{"compound": "Er2CdGe2", "space_group": "P4/mbm", "method": "DFT (r2SCAN)", "Er 5d orbital occupancy per atom": 2.3, "centre of gravity of the occupied Er 5d states with respect to the Fermi energy [eV]": -2.52, "Cd 4d orbital occupancy per atom": 9.9, "centre of gravity of the occupied Cd 4d states with respect to the Fermi energy [eV]": -9.28, "Ge 4s orbital occupancy per atom": 1.4, "centre of gravity of the occupied Ge 4s states with respect to the Fermi energy [eV]": -9.08}
{"compound": "ordered Sn0.25Ge0.5Si0.25S2", "space_group": "P-4", "method": "DFT (PBEsol)", "stiffness matrix element C33 [GPa]": 39.87, "stiffness matrix element C44 [GPa]": 22.53, "Poisson's ratio νH in the Hill approximation": 0.232, "longitudinal wave velocity of the polycrystalline aggregate [km/s]": 3.464, "speed of sound (shear waves, polycrystal) [km/s]": 2.047, "Debye temperature ΘD from the average sound velocity [K]": 233.9}
{"compound": "Y3GaC", "space_group": "Imma", "method": "DFT (r2SCAN)", "imaginary part of the interband dielectric function at 3 eV": 16, "imaginary part of the interband dielectric function at 5 eV": 7.0}
{"compound": "K5ReO6", "space_group": "C2/m", "method": "DFT (r2SCAN)", "elastic stiffness constant C11 [GPa]": 89.3, "elastic stiffness constant C12 [GPa]": 31.7, "elastic stiffness constant C13 [GPa]": 25.0, "elastic stiffness constant C22 [GPa]": 82.8, "elastic stiffness constant C23 [GPa]": 9.3, "elastic stiffness constant C33 [GPa]": 96.5}
{"compound": "La3ZnGaSe7", "space_group": "P63", "system": "F on Se's site, site 6c at 0.09 0.57 0.73, in the growth that favours it most", "method": "r²SCAN+rVV10 with HSE06 band edges", "formation energy at the VBM for charge state +1 [eV]": 0.31, "formation energy at the VBM for charge state 0 [eV]": 2.23, "formation energy at the VBM for charge state -1 [eV]": 3.35}
{"compound": "NaBa3PaO6", "space_group": "R-3c", "method": "DFT (r2SCAN)", "principal EFG component Vzz at the Na site [×10²¹ V/m²]": -0.70, "Na-site field-gradient asymmetry parameter": 0.00, "absolute value of the nuclear quadrupole coupling constant of sodium [MHz]": 1.75, "position of the highest-frequency peak in the sodium NQR spectrum [MHz]": 0.874, "principal EFG component Vzz at the Ba site [×10²¹ V/m²]": -7.15, "Ba-site field-gradient asymmetry parameter": 0.09}
{"compound": "BaIrPdGa2", "space_group": "P4/nmm", "method": "DFT (r2SCAN)", "absolute value of the nuclear quadrupole coupling constant of palladium [MHz]": 160, "position of the highest-frequency peak in the palladium NQR spectrum [MHz]": 48.0}
{"compound": "NbMo5CN5", "space_group": "Pm", "method": "PET-MAD-S 1.6 (machine-learned potential)", "enthalpy of formation [eV atom⁻¹]": -0.5}
{"compound": "Ca3YSc3Te8", "space_group": "R-3m", "method": "r²SCAN+rVV10", "cell volume per atom [Å³/atom]": 30}
{"compound": "Au4Zn2Sn3", "space_group": "C2/m", "method": "DFT (r2SCAN)", "Fermi-level DOS including spin-orbit effects [per eV per atom]": 0.34}
{"compound": "K2CsSbO4", "space_group": "I-4", "method": "DFT-LDA", "enthalpy of formation [eV atom⁻¹]": -1.8}
{"compound": "Ac2MgNpS6", "space_group": "P21/c", "method": "r²SCAN+rVV10", "E_hull [meV per atom]": 52, "cohesive energy of the solid [eV atom⁻¹]": 5.47, "mass density [g/cm³]": 6.05, "formation energy E_f calculated with spin–orbit coupling (SOC) [eV atom⁻¹]": -2.180}
{"compound": "SrAgTeF", "space_group": "P4/nmm", "method": "hybrid DFT (HSE06)", "a-axis lattice constant [angstrom]": 4.346, "cell length c [angstrom]": 9.703, "mass density [g/cm³]": 6.199, "mean distance to the closest neighbouring atom [angstrom]": 2.716, "closest atom–atom distance [angstrom]": 2.536, "measured": "a = 4.34 Å"}
{"compound": "Sr2GeO4", "space_group": "Fddd", "system": "at 300 K", "method": "DFT (r2SCAN)", "κL along a [W/mK]": 4.6, "lattice thermal conductivity κl in the b direction [W/mK]": 5.7, "c-axis lattice thermal conductivity [W/mK]": 4.9}
{"compound": "L12 Pd3Sn", "space_group": "Pm-3m", "system": "(100) surface, ending in PdSn over 2 Pd", "method": "DFT (r2SCAN)", "workfunction [eV]": 4.2}
{"compound": "K2IrS2", "space_group": "Immm", "method": "DFT (r2SCAN)", "calculated band-gap energy [eV]": 0.0}
{"compound": "ZnIn2SnSb4", "space_group": "I-42m", "method": "HSE06 + spin-orbit coupling", "intrinsic Saa(300 K) [uV/K]": -295, "intrinsic Saa(600 K) [uV/K]": -166, "intrinsic Saa(900 K) [uV/K]": -141, "undoped c-axis Seebeck coefficient at 300 K [uV/K]": -292, "undoped c-axis Seebeck coefficient at 600 K [uV/K]": -151, "undoped c-axis Seebeck coefficient at 900 K [uV/K]": -106}
{"compound": "YSc3(BO3)4", "space_group": "P-1", "method": "DFT (r2SCAN)", "1D u_rms(Y) at 0 K [angstrom]": 0.037, "1D u_rms(Sc) at 0 K [angstrom]": 0.042, "1D u_rms(B) at 0 K [angstrom]": 0.052, "1D u_rms(O) at 0 K [angstrom]": 0.056}
{"compound": "Sc4Sb3Se", "space_group": "Cmmm", "method": "DFT (r2SCAN)", "mass density [g/cm³]": 5.35, "decomposition energy ΔEd (compound minus competing phases) [meV per atom]": 15, "cohesive energy of the solid [eV atom⁻¹]": 4.58, "D(EF) [per eV per atom]": 0.29}
{"compound": "GaSiO3", "space_group": "P-31m", "system": "shear strain of +0.75% between the [0001] and [11-20] directions", "method": "hybrid DFT (HSE06)", "calculated lowest direct band-gap energy E_dir [eV]": 5.444}
{"compound": "Dy4O4(BO3)Cl", "space_group": "P21/c", "method": "DFT (r2SCAN)", "cell volume per atom [Å³/atom]": 14}
{"compound": "Hf2VS6", "space_group": "R-3", "system": "at 2 GPa", "method": "LDA (VWN)", "remark": "doubtful", "density of states N(E) averaged over approximately EF ± 0.2 eV [states/eV per atom]": 0.500}
{"compound": "ordered MgTe0.25Se0.75", "space_group": "R3m", "method": "GW (G0W0 from r²SCAN)", "calculated band-gap energy [eV]": 3.4}
{"compound": "ordered Hg0.25Cd0.75S", "space_group": "P-43m", "system": "S_Hg defect, at the defect's most favorable μ limit", "method": "r²SCAN+rVV10 with HSE06 band edges", "formation energy at the VBM for charge state +3 [eV]": 1.58, "formation energy at the VBM for charge state +2 [eV]": 1.29, "formation energy at the VBM for charge state +1 [eV]": 1.44, "formation energy at the VBM for charge state 0 [eV]": 2.06, "formation energy at the VBM for charge state -1 [eV]": 3.59, "formation energy at the VBM for charge state -2 [eV]": 5.16}